an estimate of Ce³⁺'s light (r²SCAN+U ΔSCF and a learned potential's force constants) gives Al2Sr2SiO7 (space group Cmm2) an estimated Stokes shift of Ce³⁺ of 0.16 eV and an estimated width of each of Ce³⁺'s two emission bands at 300 K of 167 meV.

an estimate of Ce³⁺'s light (PBEsol ΔSCF and a learned potential's force constants) predicts that GdNaBr4 (space group P2/c) has an estimated Stokes shift of Ce³⁺ of 0.14 eV and an estimated width of each of Ce³⁺'s two emission bands at 300 K of 142 meV.